{"compound": "NbV", "space_group": "Pm-3m, #221", "method": "DFT (PBEsol)", "mean linear thermal expansion coefficient at 300 K [10⁻⁶/K]": 7.908, "mean Grüneisen parameter at 300 K": 1.647, "heat capacity at constant pressure at 300 K [J/(mol K)]": 50.02, "entropy at 298.15 K [J/(mol K)]": 67.04}
{"compound": "perovskite KZnF3", "method": "PET-OMAD-S (machine-learned potential)", "mean linear thermal expansion coefficient at 300 K [10⁻⁶/K]": 15.66, "mean Grüneisen parameter at 300 K": 1.286, "heat capacity at constant pressure at 300 K [J/(mol K)]": 115.35, "entropy at 298.15 K [J/(mol K)]": 152.05, "measured": "linear thermal expansion coefficient 15 10⁻⁶/K (295 K, X-ray diffraction)"}
{"compound": "B2 CsBr", "method": "PET-OMAD-S (machine-learned potential)", "mean linear thermal expansion coefficient at 300 K [10⁻⁶/K]": 52.04, "mean Grüneisen parameter at 300 K": 2.231, "heat capacity at constant pressure at 300 K [J/(mol K)]": 54.70, "entropy at 298.15 K [J/(mol K)]": 115.16, "measured": "linear thermal expansion coefficient 48 10⁻⁶/K (cubic, single crystal), Grüneisen parameter 1.9 (CsCl structure, low-temperature limit (T to 0 K)), heat capacity 51.8 J/(mol K) (298 K), standard entropy 113.1 J/(mol K) (298.15 K, evaluated compilation)"}
{"compound": "inverse perovskite La3InN", "method": "PET-OMAD-S (machine-learned potential)", "mean linear thermal expansion coefficient at 300 K [10⁻⁶/K]": 8.075, "mean Grüneisen parameter at 300 K": 1.062, "heat capacity at constant pressure at 300 K [J/(mol K)]": 121.55, "entropy at 298.15 K [J/(mol K)]": 237.95}
{"compound": "rock-salt RbCl", "space_group": "Fm-3m", "method": "DFT (PBEsol)", "mean linear thermal expansion coefficient at 300 K [10⁻⁶/K]": 37.17, "mean Grüneisen parameter at 300 K": 1.605, "heat capacity at constant pressure at 300 K [J/(mol K)]": 51.62, "entropy at 298.15 K [J/(mol K)]": 95.06, "measured": "linear thermal expansion coefficient 38.13 10⁻⁶/K (powder, 293 to 463 K, X-ray diffraction), Grüneisen parameter 1.57 (NaCl structure, 298 K, thermal expansion data), heat capacity 52.3 J/(mol K) (298.15 K), standard entropy 96 J/(mol K) (cubic, 298 K)"}
{"compound": "GaSb", "system": "under an applied pressure of 3 GPa", "method": "PET-OMAD-S (machine-learned potential)", "mean linear thermal expansion coefficient at 300 K [10⁻⁶/K]": 3.146, "mean Grüneisen parameter at 300 K": 0.404, "heat capacity at constant pressure at 300 K [J/(mol K)]": 47.40, "entropy at 298.15 K [J/(mol K)]": 77.40, "measured": "GaSb (F-43m) at ambient pressure: Grüneisen parameter 0.75 (high-temperature value, thermal expansion), standard entropy 18.18 cal/(mol K) (298.15 K); GaSb (cubic, F-43m) at ambient pressure: linear thermal expansion coefficient 6.1 10⁻⁶/K (single crystal, 300 K); GaSb (zincblende, F-43m) at ambient pressure: heat capacity 48.6 J/(mol K) (single crystal, 298 K)"}
{"compound": "carobbiite (KF)", "system": "under an applied pressure of 15 GPa", "method": "PET-OMAD-S (machine-learned potential)", "mean linear thermal expansion coefficient at 300 K [10⁻⁶/K]": 5.515, "mean Grüneisen parameter at 300 K": 0.638, "heat capacity at constant pressure at 300 K [J/(mol K)]": 44.60, "entropy at 298.15 K [J/(mol K)]": 52.86, "measured": "KF (Fm-3m) at ambient pressure: linear thermal expansion coefficient 30 10⁻⁶/K, Grüneisen parameter 1.45 (298.15 K, thermodynamic), heat capacity 49 J/(mol K) (300 K), standard entropy 66.6 J/(mol K) (298 K)"}
{"compound": "rock-salt RbH", "space_group": "Fm-3m", "method": "DFT (PBEsol)", "remark": "doubtful", "mean linear thermal expansion coefficient at 300 K [10⁻⁶/K]": 37.77, "mean Grüneisen parameter at 300 K": 1.127, "heat capacity at constant pressure at 300 K [J/(mol K)]": 40.66, "entropy at 298.15 K [J/(mol K)]": 63.06}